{"formula": "orthorhombic AuTi5", "sg": "Cmmm", "xc": "r²SCAN", "calculated energy band gap [eV]": 0.00}
{"formula": "tetragonal F5NiRb2", "sg": "P4/mmm", "case": "collinear AFM, moments changing sign from one (100) plane to the next", "xc": "r²SCAN", "calculated energy band gap [eV]": 0.55}
{"formula": "monoclinic Ca2MgMoO6", "sg": "P21/c", "xc": "HSE", "calculated energy band gap [eV]": 3.94}
{"formula": "tetragonal Rb4Se4V", "sg": "P42/nmc", "xc": "HSE", "calculated energy band gap [eV]": 1.88}
{"formula": "monoclinic C3Na2O2", "sg": "C2/c", "xc": "HSE", "calculated energy band gap [eV]": 5.09}
{"formula": "monoclinic CuGeP3Si", "sg": "Cc", "xc": "evGW0", "calculated energy band gap [eV]": 0.66}
{"formula": "InAl3P3Sb", "sg": "P3m1", "case": "on the lattice of InAl3P3As", "xc": "r2SCAN50", "calculated energy band gap [eV]": 2.94}
{"formula": "tetragonal MnPt5Sb", "sg": "P4/mmm", "case": "lattice parameters set to MnCu5Sb values", "xc": "HSE", "calculated energy band gap [eV]": 0.00}
{"formula": "rhombohedral CrRbSe2", "sg": "R-3m", "xc": "GGA-PBEsol", "calculated energy band gap [eV]": 0.86}
{"formula": "rhombohedral As4SSc4Zn", "sg": "R3m", "case": "[11-20] axis strained by -1.5%, remaining dimensions unchanged", "xc": "HSE", "calculated energy band gap [eV]": 1.90}
{"formula": "body-centered cubic Ta", "xc": "HSE12s", "calculated energy band gap [eV]": 0.00, "experimental value": "band gap = 0 eV (a metal, no gap)"}
{"formula": "tetragonal Cu3FeS4", "sg": "I-42m", "xc": "HISS", "calculated energy band gap [eV]": 0.00}
{"formula": "cubic AlAuPdZr", "sg": "F-43m", "xc": "HSE", "calculated energy band gap [eV]": 0.00}
{"formula": "cubic IrPt7", "sg": "Fm-3m", "xc": "r²SCAN", "calculated energy band gap [eV]": 0.00}
{"formula": "tetragonal MoSbSi", "sg": "I4mm", "xc": "GGA-PBEsol", "calculated energy band gap [eV]": 0.00}
{"formula": "1T-SnSe2", "sg": "P-3m1", "case": "+3% biaxial strain in the (0001) plane, other dimensions held", "xc": "PBEsol+D3(BJ)", "calculated energy band gap [eV]": 0.46, "experimental value": "unstrained SnSe2 (P-3m1): band gap = 1.2 eV (300 K, optical absorption)"}
{"formula": "La2O3", "sg": "P-3m1", "case": "at 8 GPa", "xc": "HSE12+SOC", "calculated energy band gap [eV]": 5.69, "experimental value": "La2O3 (P-3m1) at ambient pressure: band gap = 5.4 eV"}
{"formula": "Mo2NbSnS8", "sg": "Amm2", "xc": "HSE12", "calculated energy band gap [eV]": 0.00}
{"formula": "hexagonal CoIrNb", "sg": "P63/mmc", "case": "[11-20] axis strained by +3.6%, remaining dimensions unchanged", "xc": "HSE", "calculated energy band gap [eV]": 0.00}
{"formula": "ErZnSn", "sg": "P63/mmc", "xc": "HSE", "calculated energy band gap [eV]": 0.00}
{"formula": "hexagonal CsLaTe2", "sg": "P63/mmc", "xc": "r2SCAN+rVV10", "calculated energy band gap [eV]": 1.95}
{"formula": "tetragonal AuOSc3", "sg": "P4/mbm", "xc": "r²SCAN", "calculated energy band gap [eV]": 0.00}
{"formula": "NASICON-type MgO24P6Ti4", "xc": "HSE", "calculated energy band gap [eV]": 4.35}
{"formula": "triclinic CuLiS2Se2SnZn", "sg": "P1", "xc": "ωB97X", "remark": "doubtful: the cell isn't fully relaxed", "calculated energy band gap [eV]": 6.13}